Computed values

CH6ClN2NaO2 (Pmn2_1) by r2SCAN+rVV10 => number of electrons in occupied 1s states per H atom 0.4, VBM-referenced center of mass of the occupied H 1s partial DOS -6.84 eV, number of electrons in occupied 3p states per Cl atom 5.7, VBM-referenced center of mass of the occupied Cl 3p partial DOS -0.88 eV
Li2PtF6 (lithium hexafluoroplatinate(IV)) (P4_2/mnm) by r2SCAN meta-GGA => modulus of elasticity in shear 27.1 GPa, Young's modulus of elasticity 70.2 GPa, Poisson ratio 0.29, mass density 5.50 g/cm^3, K 56.9 GPa, universal elastic anisotropy (A_U) 1.8 [lab value: Li2PtF6 (Na2SnF6 type, P21/c): density 5.33 g/cm³ (direct density measurement)]
RhSF (P3m1), point defect O(F) by r2SCAN+rVV10 with HSE06 band edges => ZPL energy for electron capture by the 0 charge state 1.18 eV, lattice relaxation energy for electron capture by the 0 charge state 0.23 eV, average phonon energy ⟨ħω⟩ for electron trapping at a defect of charge 0 50 meV, lower bound on the Huang–Rhys factor S for electron capture in charge state 0 4.6, classical CC-diagram barrier to nonradiative electron trapping by a defect of charge 0 0.99 eV, free-to-bound emission peak (radiative electron capture, initial q = 0) 0.96 eV
AlMnSi (I4mm), point defect H(i) by r2SCAN with HSE06 band edges => trap level E_t − E_v (0/+) 1.45 eV, donor ionization energy (0/+) 0.60 eV
magnesium scandium sulfide thiospinel, electron transport by r2SCAN + spin-orbit coupling => maximum S²σ/τ at 300 K for abs(S) ≥ 100 μV/K 9.1 ×10¹⁰ W/(m K² s)
In3ZrHf2 (Cmmm) by r2SCAN meta-GGA => DOS at E_F 0.56 per eV per atom
C2H6N10 (P-1) by r2SCAN+rVV10 => E_hull 287 meV atom⁻¹, energy of cohesion 4.21 eV atom⁻¹, mass density 1.70 g/cm^3
cubic BaF2 (111) grown on WS2 monolayer by r2SCAN+rVV10 (remark: this method missed its lab check) => bulk static dielectric constant of the film material along the film normal 7.33, surface-normal component of the film material's bulk electronic dielectric tensor 2.30
Ga2TeSeS (Cc) by r2SCAN+rVV10 => square root of the a-axis mean-square displacement of Se at 298 K 0.102 Å, rms displacement of Se along the b axis at 298 K 0.111 Å, u_rms of Se along c at 298 K 0.103 Å, square root of the a-axis mean-square displacement of S at 298 K 0.128 Å, rms displacement of S along the b axis at 298 K 0.123 Å, u_rms of S along c at 298 K 0.165 Å
B2 CoTi by r2SCAN0 => lattice constant a 3.025 Å [lab value: a = 2.992 Å (X-ray diffraction)]
PdTeSe4 (C2/m) by HSE06 hybrid DFT => bandgap calculated with spin–orbit coupling (SOC) 0.00 eV
Mg3Pd12Sn (P4/mmm) by r2SCAN meta-GGA => cell volume per atom 15.4 Å³/atom